Calculated properties

| Crystal | Space group | System | Theory | Remark | Result | measured |
|---|---|---|---|---|---|---|
| Zr6Ni16Si7 | Fm-3m | - | DFT-r2SCAN | - | perceptual lightness L* 79; CIELAB b* (+ yellow, − blue) 6; C* 6 | - |
| Zn3BeS4 | I-42m | - | DD-RSH-CAM with spin-orbit coupling | - | calculated smallest vertical gap relative to the band gap Eg, both from DD-RSH-CAM 0.00 eV | - |
| Ca3P4 | Fdd2 | electrons | HSE06 with spin–orbit coupling | - | maximum S²σ/τ at room temperature 15 ×10¹⁰ W/(m K² s); maximum S²σ/τ at 600 K 31 ×10¹⁰ W/(m K² s); maximum S²σ/τ at 900 K 45 ×10¹⁰ W/(m K² s) | - |
| F-43m ZnTe(110) on F-43m ScPtSb(110) | - | - | r2SCAN+rVV10 | - | work of separation per unit area 1.47 J/m2; minimum interfacial distance 2.62 angstrom; interface dipole Δ -0.0822 eV | - |
| Ti6BTe2 | P-62m | - | DFT-r2SCAN | - | total spin magnetic moment with spin-orbit coupling 0.97 μB per formula unit | - |
| ordered AlSb0.6As0.4 | Cm | +0.75% (001) biaxial strain | DFT-r2SCAN | - | lowest zone-center optical phonon frequency (negative if imaginary) 65.10 1/cm | - |
| CdGa4As4S | Cm | - | r2SCANh | - | total magnetic moment per atom 0.0 μB per atom | - |
| GeSc2Te4 | I-4m2 | (100)-oriented surface, 8.8 Å thick layer | DFT-HSE06 | - | surface EA 3.8 eV | - |
| Tl4Nb4O13 | Pmma | (101)-oriented surface | r2SCAN+rVV10 | may be polar | specific surface energy 1.0 J/m2 | - |
| Lu3PBi2 | P-3m1 | -2.25% (0001) biaxial strain | DFT-HSE06 | - | calculated Eg 0.0 eV | - |
| Hf2ZrRh4Si4 | Immm | - | DFT-r2SCAN | - | imaginary part of the interband dielectric function at 0.5 eV 41; imaginary part of the interband dielectric function at 0.75 eV 21; imaginary part of the interband dielectric function at 1 eV 16; imaginary part of the interband dielectric function at 1.25 eV 23; imaginary part of the interband dielectric function at 1.5 eV 24; imaginary part of the interband dielectric function at 2 eV 20 | - |
| Ti7MoN8 | Fm-3m | (110)-oriented surface, terminated by half a layer of Ti4N4, with Ti3MoN4 beneath | DFT-r2SCAN | - | N surface-atom displacement along the outward normal, referenced to the slab center -0.09 angstrom; Ti surface-atom displacement along the outward normal, referenced to the slab center -0.24 angstrom | - |
| In2CO | I-42d | - | DFT (LDA) | - | mean density of states in a window of roughly ±0.2 eV centred on EF 0.073 states/eV per atom | - |
| Mn8Co | I4/mmm | - | DFT-r2SCAN | - | manganese 3d occupation number per atom 5.6; Mn 3d-band center vs. EF (occupied states) -3.42 eV; cobalt 3d occupation number per atom 7.9; Co 3d-band center vs. EF (occupied states) -2.21 eV | - |
| amorphous silicon boron zinc oxide (B/(Si+B+Zn) = 0.36, Zn/(Si+B+Zn) = 0.1) | - | - | r2SCAN+rVV10 | a learned potential made the glass; the cells have voids | density 2.35 g/cm3 | - |
| Au2NbSe | R-3m | - | DFT-PBEsol | - | elastic tensor component C13 122.0 GPa; elastic tensor component C33 135.0 GPa; elastic tensor component C44 58.12 GPa; Poisson's ratio (Voigt–Reuss–Hill average) 0.414; longitudinal sound speed in the polycrystalline material 3.636 km/s; polycrystalline shear wave velocity 1.393 km/s | - |
| Ag2GeS3 | Cc | - | DFT-HSE06 | - | volume 23 Å³/atom | Ag2GeS3 (Cmc21): volume 22.06 Å³/atom (diffraction) |
| fcc Pb(111) grown on α-Th(111) | - | - | r2SCAN+rVV10 | - | work of separation per unit area 1.80 J/m2; minimum interfacial distance 3.45 angstrom; Φ(Pb) − Φ(Th) 0.0789 eV | - |
| Fe4Ni5Rh2 | P-1 | - | r2SCAN with spin–orbit coupling | - | spin magnetisation 1.53 T | - |
| Y6RuIr5 | Immm | - | DFT-r2SCAN | - | ħω_p 4.60 eV; square root of the mean-square Fermi velocity 7.64 ×10⁵ m/s; ρλ 19.3 ×10⁻¹⁶ Ω m²; lowest plasma frequency ωp 4.29 eV; maximum plasma energy ħω_p 4.76 eV; product of resistivity and electron mean free path along the most favourable axis 18.8 ×10⁻¹⁶ Ω m² | - |
| GaAl4B6 | R-3m | spin-orbit: if heavy | r2SCAN with the coupling to phonons | - | r2SCAN electronic specific heat coefficient γ, including any spin-orbit correction 8.28 mJ/(mol K²) | - |
| CsRbH2Cl4 | I422 | - | r2SCAN+rVV10 | - | electron effective mass for density of states calculations 0.44 m_0; conduction band effective density of states Nc at room temperature 7.4e+18 cm⁻³; energy difference between the first and second conduction bands 0.86 eV; hole effective mass 2.3 m_0; hole density-of-states effective mass 7.3 m_0; effective density of states in the valence band at room temperature 4.9e+20 cm⁻³ | - |
| amorphous barium aluminum hafnium oxide (Al/(Ba+Al+Hf) = 0.35, Hf/(Ba+Al+Hf) = 0.25) | - | - | r2SCAN+rVV10 | a learned potential made the glass | density 5.50 g/cm3 | - |
| CuZnO2 | Pna21 | - | r2SCAN+U | not an altermagnet | current spin polarization along the optimal direction 0.00 %; largest altermagnetic band splitting 0.00 eV; average altermagnetic spin splitting 0.000 eV | - |
| Ba2CuAuO4 | P4/mmm | -3% (100) biaxial strain, out-of-plane dimension fixed | SevenNet-0 (machine-learned potential) | - | lowest zone-center optical phonon frequency (negative if imaginary) 56.25 1/cm | - |
| AgCoF5 | C2/c | - | r2SCAN+U | - | separation of the two highest valence bands in the VBM spin channel 0.42 eV | - |
| Ca3Ag2Zn9 | Immm | - | DFT-r2SCAN | - | incompressibility 65 GPa | - |
| TiMnCo4Ge2 | Amm2 | - | DFT-r2SCAN | - | total magnetic moment per atom 0.9 μB per atom | Co2Mn0.5Ti0.5Ge (alloy, Fm-3m): saturation moment per atom 0.85 μB (low temperature compared to Tc, SQUID magnetometry) |
| Ti15CrAl16 | P4/mmm | double counting: fixed, bands: pbesol, kelvin: 600 | PBEsol+DMFT at 600 K with a fixed double counting | - | proportion of states on the magnetic ions at the poorer edge of the DMFT band gap, defined as 0 if the gap is absent or set by a broad band 0.00 % | - |
| CaAu5Zn | I-4m2 | - | DFT-r2SCAN | - | avg. Bader vol. (Ca) 13.2 Å3; avg. Bader vol. (Au) 21.4 Å3; avg. Bader vol. (Zn) 12.4 Å3 | - |
| LiCu3 | Pm-3m | constrained to the AuCu3 lattice | DFT-HSE06 | doubtful | mean Fermi speed 10.36 10⁵ m/s | - |
| Tl3Y2AcTe6 | C2/m | - | r2SCAN+rVV10 | - | mean Bader charge on thallium atoms 0.49 e; mean Bader charge on yttrium atoms 1.86 e; mean Bader charge on actinium atoms 1.89 e; mean Bader charge on tellurium atoms -1.18 e | - |